Calculated properties

At the HSE06 level, Ga4Rh5Fe (space group P4/mmm) shows a theoretical electronic band gap of 0.0 eV.

At the HSE06 level, PaO2Br (space group Cmcm) shows a theoretical electronic band gap of 3.8 eV.

At the AM05 level, SnIn5Sb3Te (space group P1) shows a theoretical electronic band gap of 0.0 eV.

At the HSE06 level, a sheet of NbSe2Cl2 (+2% uniaxial strain in its plane, at right angles to a shortest lattice vector) shows a theoretical electronic band gap of 2.1 eV.

According to HSE06, FeTe (space group Cmme) has a theoretical electronic band gap of 1.1 eV.

At the r²SCAN+rVV10 level, Sn2TeSe2 (space group R-3m) shows a theoretical electronic band gap of 0.0 eV.

According to LDA+U+SOC, EuY2O4I (space group P4/mmm) (on the lattice of EuSb2O4I) has a theoretical electronic band gap of 1.6 eV.

At the HSE06 level, PtCs2F6 (space group Fm-3m) shows a theoretical electronic band gap of 5.0 eV.

According to HSE06, SrP8N14 (space group Cmcm) has a theoretical electronic band gap of 5.6 eV.

At the PBEsol+DMFT level, VNiO4 (space group P2/c) (1.5 GPa) shows a theoretical electronic band gap of 0.0 eV.

According to r2SCAN, ZrCrAgS4 (space group P2_1/m) has a theoretical electronic band gap of 0.0 eV.

According to r2SCAN, SrCaO4 (space group C2) has a theoretical electronic band gap of 3.6 eV.

At the HSE06 level, Ga5Lu3O12 garnet shows a theoretical electronic band gap of 5.3 eV. When it is measured, the optical gap is 5.53 eV (295 K, absorption onset).

At the HSE06 level, Sn2HgNiLi4 (space group P-4m2) shows a theoretical electronic band gap of 0.0 eV.

According to HSEsol, CaLaCo4P4 (space group P4/mmm) has a theoretical electronic band gap of 0.0 eV.

At the r²SCANh level, ZnB12O24H10 (space group P2_1/c) (geometry: r2SCAN-rVV10) shows a theoretical electronic band gap of 7.5 eV.